D022 niobium trialuminide, -2.4% biaxial strain in (110), no Poisson relaxation by DFT (LDA) -> density of states within about 0.2 eV of the Fermi energy 0.155 states/eV per atom, mean magnitude of the group velocity on the Fermi surface 2.907 10⁵ m/s
SrScS2F (P4/mmm) by DFT (r2SCAN) -> low-frequency dielectric constant 29.9
SrLaRu2Sn2 (P4mm) by DFT (r2SCAN) (remark: doubtful) -> ρ(300 K) 109.2 μΩ cm
RbGaSb4 (Pnma) by r2SCAN+rVV10 -> volume per atom 33.7 Å3/atom
GeB4O7 (Pmn2_1) by DFT (r2SCAN) -> strongest IR peak position 744 cm⁻¹, integrated intensity of the strongest infrared absorption band 1336 km/mol, total IR intensity 13219 km/mol, highest infrared-active longitudinal optical mode frequency 1361 cm⁻¹
Sc2AgGa (Fm-3m), Pb substituting for Ga, 1 in 8 by DFT (r2SCAN) -> cell length a 6.807 angstrom, average distance from the dopant site to its 8 nearest neighbors 3.037 angstrom, relative variation of the volume per atom 1.595 %
RbSrYCl6 (P-31c) by r2SCAN+rVV10 -> formation energy relative to the convex hull 53 meV per atom, E_coh per atom 4.34 eV/atom, theoretical density 2.60 g cm⁻³
Zn2TaN3 (Cmc2_1) by the Bethe-Salpeter equation (on r2SCAN's bands, from G0W0's gap) -> calculated excitation energy of the lowest bright exciton (using the G0W0 quasiparticle gap) 3.66 eV
NdRhGe2 (Cmcm) by DFT (r2SCAN) -> density of states at the Fermi level 0.45 per eV per atom
BiSc3(BO3)4 (R32) by derived from HSE06, and from the study of self-trapping (r2SCAN, with the carrier's self-interaction removed), with any spin-orbit correction -> calculated bandgap with any SOC correction, minus the depth of the electron polaron level 1.41 eV
AgMgScF6 (P-31c) by DFT (r2SCAN) -> effective hole mass parallel to the ab plane 12 m₀, c-axis hole effective mass 7.4 m₀
SrAg2PtGe (I4mm) by SG4 -> heat of formation -0.34 eV/atom
TiRh3 (R-3m) by HSE12s -> volume per atom 13.6 Å3/atom; vs measured: TiRh3 (Pm-3m): volume = 13.96 Å³/atom (diffraction)
LiSc2NbO6 (R3), (0001) in-plane biaxial strain of +4.5% by r2SCAN+rVV10 -> calculated E_g^dir 4.084 eV
RbIn3Cr2O8(OH)6 (R-3m) by DFT (r2SCAN) -> average Bader charge of Rb 0.89 e, average Bader charge of In 2.06 e, average Bader charge of Cr 2.20 e, average Bader charge of O -1.08 e, average Bader charge of H 0.61 e
Ag2PtZrO5 (C2/m) by DFT (r2SCAN) -> volume per atom 13.7 Å3/atom